DFT results

orthorhombic TiPoO4 (#36)
functional: HSEsol
volume: 12.2 Å³/atom

tetragonal GeMoO4 (#109)
functional: r²SCAN
volume: 10.4 Å³/atom

orthorhombic lithium indium disulfide (#33)
functional: r²SCAN
volume: 22.9 Å³/atom
observed: volume 22.43 Å³/atom (diffraction)

monoclinic C5H8N4O (#14)
functional: r2SCAN+rVV10
volume: 9.2 Å³/atom
observed: volume 8.95 Å³/atom (100 K, diffraction)

orthorhombic Sc3Nb3Ru10B4 (#38)
functional: r²SCAN
volume: 13.5 Å³/atom

InGaSe3 (R3m)
functional: BEEF-vdW
volume: 26.0 Å³/atom

monoclinic RbPuP2S7 (#14)
functional: r²SCAN
volume: 25.7 Å³/atom
observed: volume 24.93 Å³/atom (diffraction)

tetragonal CaCu2Sn2 (#139)
functional: PET-OMat-S (machine-learned potential)
volume: 21.8 Å³/atom

tetragonal Cr2RuIr9 (#123)
functional: r²SCAN
volume: 13.9 Å³/atom

monoclinic Ga8O11F2 (#12)
functional: r2SCAN+rVV10
volume: 10.4 Å³/atom

monoclinic CdSn2As2 (#5)
functional: r2SCAN+rVV10
volume: 29.3 Å³/atom

cubic LiAgSe (#216)
functional: MACE-MPA-0 (machine-learned potential)
volume: 20.6 Å³/atom

1T-niobium(IV) sulfide (#164), pressurized to 1 GPa
functional: r2SCAN+rVV10+SOC
volume: 19.0 Å³/atom

LaAsO4 (I41/amd)
functional: r2SCAN+D3(BJ)
volume: 14.9 Å³/atom

monoclinic Li2HgSiSSe3 (#8)
functional: HSE
volume: 23.1 Å³/atom

L12 NbRu3, -1% strain applied along the [001] axis
functional: GGA-PBEsol
volume: 14.2 Å³/atom